At the r2SCAN meta-GGA level, HfTi2Ni4As4 (Pm) shows an elastic constant (C44) of 79.1 GPa, an elastic constant (C55) of 68.2 GPa, an elastic constant (C66) of 84.4 GPa, an elastic constant (C15) of 5.4 GPa, an elastic constant (C25) of 0.4 GPa and an elastic constant (C35) of 8.2 GPa. At the r2SCAN meta-GGA level, calcite-type FeBO3 (R-3c) shows a formation energy of -2.12 eV/atom. At the HSE06 hybrid DFT level, interstitial O in AgInW2O8 (P2/c) shows a transition level above valence band (+2/+1) of 0.14 eV, a transition level below conduction band (+2/+1) of 3.38 eV, a transition level above valence band (+1/0) of 0.30 eV, a transition level below conduction band (+1/0) of 3.22 eV, a transition level above valence band (0/-2) of 2.17 eV and a transition level below conduction band (0/-2) of 1.35 eV. According to r2SCAN meta-GGA, double perovskite Cs2NaBiF6 has a density of 5.29 g/cm³, an energy above competing phases of -18 meV/atom and a cohesive energy of 3.86 eV/atom. At the r2SCAN meta-GGA level, Sc4As2PS (P2/m) shows an electrons per atom (filled shells, Sc 3d) of 1.8, a band centre from the Fermi level (filled shells, Sc 3d) of -3.27 eV, an electrons per atom (filled shells, As 4s) of 1.6, a band centre from the Fermi level (filled shells, As 4s) of -11.32 eV, an electrons per atom (filled shells, As 4p) of 4.1 and a band centre from the Fermi level (filled shells, As 4p) of -3.17 eV. At the HSE06 hybrid DFT level, CsNiIrBr6 (P312) shows a sizes of the largest moments within atomic spheres (Ni) of 1.65 μB. According to r2SCAN+rVV10, orthorhombic GeSe has a highest mode slope of -1.4 cm-1/GPa, a highest mode Gruneisen parameter of -0.16, a least Gruneisen parameter of modes from 50 cm-1 of -0.68 and a bulk modulus of 26 GPa. In experiments on it, the bulk modulus is 37.9 GPa. According to r2SCAN meta-GGA, La8Au2Al (Imm2) has an interband ε2 (0.5 eV) of 84, an interband ε2 (0.75 eV) of 56, an interband ε2 (1 eV) of 46, an interband ε2 (1.25 eV) of 40, an interband ε2 (1.5 eV) of 34 and an interband ε2 (2 eV) of 23. According to r2SCAN meta-GGA, Zr6Nb2O17 (C2) has an electron effective mass of 9.60 m_e. According to MACE-MPA-0 (machine-learned potential), NaBiS2 (R-3m) (in the unit cell of NaDyS2) has a lowest optical phonon at the zone centre (negative if imaginary) of 102.1 cm⁻¹. At the r2SCAN+U+rVV10 level, KMn2Cl6 (C2/m) shows a magnetic moment of 1.00 μB/atom. At the r2SCAN meta-GGA level, HfSi2GeO8 (Cmm2) shows a lowest optical phonon at the zone centre (negative if imaginary) of 68.10 cm⁻¹, a mean electronic relative permittivity of 3.874 and a long-wavelength refractive index (mean over directions) of 1.968. According to PET-OMAD-S (machine-learned potential), Hf2Mo3VC6 (P3m1) has a lowest optical phonon at the zone centre (negative if imaginary) of 73.10 cm⁻¹. According to r2SCAN meta-GGA, the (10-10) surface plane of Li2Pd (P6/mmm) (outermost layer Li, subsurface Pd) has a surface energy of 0.74 J/m2. According to LAK, Ti2W2GeSi (P4mm) has a density of states within about 0.2 eV of the Fermi level of 0.627 states/eV per atom. According to r2SCAN meta-GGA, half-Heusler DyPtSb (remark: signs depend on the cell's orientation) has a piezoelectric strain coefficient (d14) of 6.2 pC/N.